Within rev-vdW-DF2, NbHS2 (P6_3/mmc) is found to have an E_exfol of 21.7 meV/Å^2.
Within r²SCAN, NbIrB (Pnma) is found to have a mass density of 13.05 g/cm³, an energy relative to competing phases of 116 meV atom⁻¹, a cohesive energy per atom of 7.23 eV atom⁻¹ and a DOS at the Fermi level of 0.52 per eV per atom.
Within GW (G0W0 from PBE), magnesium zinc oxide (Mg3ZnO4) (Pmmm) (-1% uniaxial strain along [100]) is found to have a calculated direct band gap of 5.719 eV.
Within anisotropic Eliashberg theory in r2SCAN, calcium titanium nitride (CaTi4N5) (R-3m) is found to have an anisotropic Migdal–Eliashberg critical temperature T_c calculated with r²SCAN of 11.4 K.
GaInBP3 (Imm2) was studied in HSE, where its calculated direct band gap equals 1.198 eV.
Within GGA-PBEsol, gallium aluminum phosphide (GaAlP2) (P3m1) (+2% biaxial strain in the (0001) plane) is found to have an isotropic aggregate V_S of 3.855 km/s and a Debye temperature (elastic) of 461.9 K.
calcium zinc nitride (Ca2ZnN2) (I4/mmm) (at 4 GPa) was studied in PET-OMAD-S (machine-learned potential), where its average volume per atom equals 14.9 A^3/atom. Measurements on Ca2ZnN2 (I4/mmm) at ambient pressure find a volume of 16.26 Å³/atom (diffraction).
Y3Tl2Zn (P-3m1) was studied in GGA-PBEsol, where its formation energy per atom equals -0.42 eV atom⁻¹.
Within GGA-PBEsol, half-Heusler NiScSb (+1.5% biaxial strain in the (001) plane) is found to have a mass density of 6.665 g/cm³, a mean NN distance of 2.633 Å, a distance from nickel to the closest atom in its first coordination shell of 2.633 Å, a distance from Ni to its farthest first-shell neighbor of 2.633 Å and a strain perpendicular to the (001) plane of -0.839 %.
B1 sodium iodide was studied in GGA-PBEsol, where its calculated energy gap equals 3.59 eV. In the lab, it shows a band gap of 5.9 eV.
Ta2Ag intermetallic (P-3m1) was studied in GGA-PBEsol, where its density of states N(E) averaged over approximately E_F ± 0.2 eV equals 0.745 states/eV per atom, its avg. Fermi velocity v_F equals 4.780 10⁵ m/s, its G_H equals 50.42 GPa, its modulus of elasticity (Hill average) equals 138.2 GPa, its elastic modulus C11 equals 270.7 GPa and its elastic modulus C12 equals 128.2 GPa.
Li4NiFeO6 (C2) was studied in r2SCAN+U, where its max. atomic moment equals 1.83 μ_B, its spontaneous magnetization equals 0.00 T and its lowest energy among non-FM spin configurations, referenced to FM equals -0.6 meV per magnetic atom.
Within PBEsol+SOC, rock-salt SnAs (Fm-3m) (-1% uniaxial strain along [001]) is found to have a density of states N(E) averaged over approximately E_F ± 0.2 eV of 0.309 states/eV per atom and an avg. Fermi velocity v_F of 15.03 10⁵ m/s.
Within GW (G0W0 from PBE), cubic boron arsenide (F-43m) is found to have a calculated energy gap of 1.73 eV. Experimentally, it has a band gap of 1.8 eV (approximate value).
Within r2SCAN+rVV10, Tl2SeCl6 (Fm-3m) is found to have a mass density of 4.97 g/cm³, an energy relative to competing phases of -31 meV atom⁻¹ and a cohesive energy per atom of 2.58 eV atom⁻¹.
CsAlTiO4 (R3m) was studied in r²SCAN, where its calculated minimum direct band gap equals 4.88 eV.
HfNb2TaSi4 (Pmm2) was studied in GGA-PBEsol (remark: doubtful: it includes the strain energy of another functional's geometry), where its formation energy per atom equals -0.40 eV atom⁻¹.
TeCl4 (Fdd2) was studied in DD-r2SCANH with spin-orbit coupling, where its calculated energy gap equals 3.63 eV.
Within HSE, defect chalcopyrite CdIn2Se4 (I-4) is found to have a calculated minimum direct band gap of 1.85 eV. Measurements on it find a smallest direct gap of 1.49 eV (β, absorption edge).
SnCd2GeO6 (R3) (+2.4% biaxial strain in the (0001) plane) was studied in GGA-PBE (remark: doubtful), where its directional harmonic mean hole mass ⟨1/m_h*⟩⁻¹ equals 3.036 m_0 and its E_strained − E_unstrained equals 13.08 meV atom⁻¹.
Within HSE, lithium barium copper sulfide (LiBaCuS2) (P4/nmm) is found to have a calculated minimum direct band gap of 1.72 eV.
Within r2SCAN+rVV10, rubidium hafnium bismuth sulfide (Rb3HfBiS2) (Imm2) is found to have an average volume per atom of 37.2 A^3/atom.
Within r²SCAN, Tl2SiP2 (Ibam) is found to have a mass density of 6.46 g/cm³, an energy relative to competing phases of 79 meV atom⁻¹, a cohesive energy per atom of 3.16 eV atom⁻¹ and a DOS at the Fermi level of 0.17 per eV per atom.
NiAs-type nickel selenide was studied in GGA-PBEsol, where its mass density equals 7.770 g/cm³, its mean NN distance equals 2.463 Å, its unit-cell parameter a equals 3.651 Å, its unit-cell parameter c equals 5.098 Å and its average distance from the Se site to its 6 nearest neighbors equals 2.463 Å. Experiment gives it a density of 7.2 g/cm³ (hexagonal, 298 K) and a = 3.652, c = 5.347 Å (B8_1).
Within HSE, potassium lithium selenide (KLiSe3) (Cmc2_1) is found to have a calculated minimum direct band gap of 0.86 eV.
Within r2SCAN+rVV10, Bi2AgO2I3 (I4/mmm) is found to have a mass density of 7.62 g/cm³, a cohesive energy per atom of 3.15 eV atom⁻¹ and a DOS at the Fermi level of 0.067 per eV per atom.
c-boron nitride (-3% uniaxial strain along [110]) was studied in PET-OMat-S (machine-learned potential), where its E_strained − E_unstrained equals 15.77 meV atom⁻¹ and its uniaxial stress (tension positive) equals -28.80 GPa.
Within HSE06@PBE, barium strontium tantalum oxide (Ba3SrTa2O9) (P-3m1) (-4.5% biaxial strain in the (0001) plane) is found to have a calculated energy gap of 4.99 eV.
zinc blende cadmium sulfide was studied in GGA-PBEsol (remark: doubtful), where its low-frequency dielectric constant equals 9.9. Experimentally, CdS (P63mc) has a static permittivity of 8.9 (300 K).
titanium cobalt germanide (Ti3Co4Ge3) (Imm2) (no spin) was studied in r²SCAN, where its average volume per atom equals 13.5 A^3/atom.
Within PET-OMat-S+D3(BJ) (machine-learned potential), a sheet of WSSe (P-3m1) (4 layers) is found to have a cleavage energy E_cl of 0.60 J/m².
barium thorium manganese arsenide (Ba2ThMn2As4) (C2/m) was studied in r²SCAN, where its electron effective mass m* equals 0.42 m_0.